Calculations on WMoTe2Se2 in P-6m2 with r2SCAN+rVV10 yield a volume of 23.0 Å³/atom.
Calculations on Cu2CaO3 in Cmmm with r2SCAN+U yield a volume of 11.9 Å³/atom.
With DFT (r2SCAN), we obtain for Cu3PbS4 in P3m1 a volume of 19.6 Å³/atom.
With DFT (LDA), we obtain for ordered LiMg0.5Hg0.5Sb in P-4m2 a volume of 23.3 Å³/atom.
With PET-OMAD-S (machine-learned potential), we obtain for Sn2GeSi in P-6m2 a volume of 27.7 Å³/atom.
Calculations on VTa2C3 in P4/mmm with DFT (r2SCAN) yield a volume of 10.5 Å³/atom.
Calculations on FeGa2BiO6 in R3 with hybrid DFT (HSE06) (remark: not the ground state) yield a volume of 11.0 Å³/atom.
With r2SCAN+D3, we obtain for β-UO3 a volume of 15.2 Å³/atom. Experimentally, UO3 (Pm-3m) has a volume of 18.06 Å³/atom (diffraction).